formula	symmetry	system	theory	calculated band gap [eV]	observed
HfLi2O3	C2/c, #15	-	hybrid DFT (HSE06)	6.06	-
epsilon-InSe	P-6m2	sheet, 2 layers	HSE06@PBE	1.62	InSe (P-6m2): optical gap 1.9 eV (film, 2 layers, 300 K, photoluminescence)
MoTeO5	C2, #5	-	hybrid DFT (HSE06)	3.35	-
TiMg2SiO6	R3, #146	-	GW (G0W0@PBEsol)	5.96	-
SnGaBaH	P3m1, #156	-	HSE06@PBE	0.86	-
Al2GaYN4	P-42m, #111	-	hybrid DFT (HSE06)	3.02	-
KRbO	P4/nmm, #129	-	QSGW	5.64	-
AuGa2	Fm-3m	at 2.5 GPa	DFT (r2SCAN)	0.00	AuGa2 (CaF2 type, Fm-3m) at ambient pressure: band gap 0 eV (a metal, no gap)